At the HSE06+D3 level, HgCl2 (space group Pnma) shows a magnetic moment of 0.0 μB per atom.

According to r2SCAN+U, Cr₂LiO₄ (space group P4₁22) has a V/N of 10 Å³ per atom.

According to DFT (PBEsol), L12 SnPt₃ (space group Pm3̄m) (P = 12 GPa) has a lattice constant a of 3.946 Å, a ρ of 19.03 g/cm^3, an average nearest-neighbor distance ⟨dNN⟩ of 2.790 Å, a shortest center-to-vertex distance in the Sn coordination polyhedron of 2.790 Å, a distance from tin to the furthest atom in its first coordination sphere of 2.790 Å and a volumetric strain of -4.495 %. In the lab, SnPt3 (cP4, Pm-3m) at ambient pressure shows a = 3.99 Å.

At the r2SCAN meta-GGA level, IrBiSe (space group Pmn2₁) shows an incompressibility of 121 GPa.

At the GW (G₀W₀@PBE) level, SnKSb (space group P6₃mc) shows a calculated E_gap of 0.7 eV. When it is measured, the optical gap is 0.54 eV (from a Tauc plot for an indirect gap, at an unstated temperature, by diffuse reflectance).

At the LAK level, AlB2-type NbB2 (space group P6/mmm) (at 2 GPa) shows a V/N of 9 Å³ per atom.

According to r2SCAN+rVV10, plumbous bromide (space group Pnma) has an electron effective mass of 0.43 m_0.

According to DFT (PBE), a two-dimensional structure of FeRuBr₆ (biaxial in-plane strain ε = -1.6%) has an electronic DOS in a window of about ±0.2 eV centered on the Fermi energy of 1.171 states/eV per atom, a spin polarisation in the vicinity of the Fermi level of 0.12 % and a largest atomic spin magnetic moment of 3.503 μB.

According to HSE06 hybrid DFT, UBaRa₂O₆ (space group P1) has a calculated E_gap of 4.1 eV.

According to r2SCAN, of the electrons alone, at long wavelengths, Zn₂Si₂O₁₁P₂ (space group C2) has a refractive index of 1.536 and a birefringence of 0.014.

According to r2SCAN, harmonic, ThGeO4 (space group I41/amd) (element: Th) has a 1D u_rms(Th) at 298 K (r2SCAN) of 0.063 Å.

According to r2SCAN meta-GGA, Pd₃S₈ (space group R3̄) has a solar absorptance of a flat surface of 48 %, a luminous transmittance in daylight (200 nm film) of 0.0 %, an optical reflectance for 633 nm light of 51 %, a plasmonic FOM (−Re ε/Im ε) at 633 nm of 0.66 and a ΔR between polarizations at 633 nm of 7 points.